PBEsol predicts that Al5As4Sb in I-4m2 (-1% uniaxial strain along [001]) has a calculated bandgap energy of 1.03 eV. rMS-RPBEl predicts that the (311) facet of alpha′-Ag3In (7.5 Å slab) has a calculated bandgap energy of 0.00 eV. r²SCAN predicts that Zr6ZnIn in P4/mmm has a calculated bandgap energy of 0.00 eV. DD-r2SCANH gives AlMgZnSbO6 in R3 a calculated bandgap energy of 5.47 eV. GW (G₀W₀@HSE06) gives SrSe in R3m a calculated bandgap energy of 3.95 eV. When SrSe (Fm-3m) is measured, the band gap is 3.81 eV (single crystal, optical spectra). HSE06 gives InAsS4 in I-4 a calculated bandgap energy of 3.04 eV. HSE06 predicts that orthorhombic perovskite MgTiO3 in Pnma has a calculated bandgap energy of 4.05 eV. In experiments on MgTiO3 (geikielite, R-3), the band gap is 3.7 eV. r2SCAN0 predicts that monoclinic WO3 in P2_1/c (structure from r2SCAN relaxation) has a calculated bandgap energy of 3.91 eV. Measurements on it find a band gap of 2.75 eV. r²SCAN gives La3Zn11 in Immm a calculated bandgap energy of 0.00 eV. HSE06 gives BeHg4Se5 in I-4 ((100)-plane biaxial strain: -1.6%) a calculated bandgap energy of 0.57 eV. PBE0 gives GeSiO4 in I-4 (on the lattice of SnSiO4) a calculated bandgap energy of 6.96 eV. r2SCAN+U gives SrLaCoRuO6 in Pc a calculated bandgap energy of 1.29 eV. PBEsol predicts that Fr3AtI2Br3Cl3 in Cm has a calculated bandgap energy of 1.87 eV. r²SCAN gives FrGaHP3O10 in C2 a calculated bandgap energy of 5.59 eV. PBEsol gives Ta3W13 in Amm2 (uniaxially strained by +2% along [010], zero transverse strain) a calculated bandgap energy of 0.00 eV. r²SCAN predicts that ScZrFeCo in P4mm has a calculated bandgap energy of 0.00 eV. r2SCAN0 predicts that ZnAl2O4 spinel has a calculated bandgap energy of 7.33 eV. HSE06 predicts that Sn3Pb5O8 in Cm has a calculated bandgap energy of 2.52 eV. HSE12s gives the (110) facet of ordered Hg0.5Zn0.5Te in I-42d (6.7 Å slab) a calculated bandgap energy of 1.99 eV. B1WC gives ordered Cd0.25Zn0.75Se0.75Te0.25 in P3m1 (uniaxially strained by +0.75% along [11-20]) a calculated bandgap energy of 0.65 eV. r2SCAN+D3(BJ) predicts that a free-standing 2D crystal of HfSSe (bilayer, 180° twist, Se on top of S) has a calculated bandgap energy of 1.05 eV. HSE06 predicts that In2TiCl6 in P-3m1 has a calculated bandgap energy of 2.13 eV. HSE06 predicts that Ca3SnH2 in Cmcm has a calculated bandgap energy of 0.55 eV. HSE06 predicts that spinel CuRh2S4 in Fd-3m has a calculated bandgap energy of 0.00 eV. As measured, it has a band gap of 0 eV (a metal, no gap). TM predicts that Bi2GeO5 in Cmc2_1 ((100)-plane biaxial strain: -1%) has a calculated bandgap energy of 2.60 eV. In the lab, Bi2GeO5 (orthorhombic, Cmc21) shows an optical gap of 3.35 eV (powder, nanostructure, from absorption edge near 370 nm, nanosheet microflowers, UV-vis diffuse reflectance). HSE06 predicts that Cs3Nd2ScTe6 in C2/m (remark: 4f levels left out) has a calculated bandgap energy of 1.77 eV. HSE06 gives Ag5Cr2F12 in C2/m a calculated bandgap energy of 1.93 eV. r²SCAN predicts that Nb6MnAl2 in P-62m has a calculated bandgap energy of 0.00 eV. DD-RSH-CAM with spin-orbit coupling predicts that Li2Ge2O5 in Ccc2 has a calculated bandgap energy of 7.95 eV. HSE06 predicts that Ag2PbGeS4 in Ama2 has a calculated bandgap energy of 2.31 eV. In the lab, it shows a band gap of 1.68 eV (orthorhombic). HSE06 gives Rb2CePaS4 in P2/m a calculated bandgap energy of 0.00 eV. optB88-vdW predicts that ordered PbS0.2Te0.8 in C2/m has a calculated bandgap energy of 0.68 eV.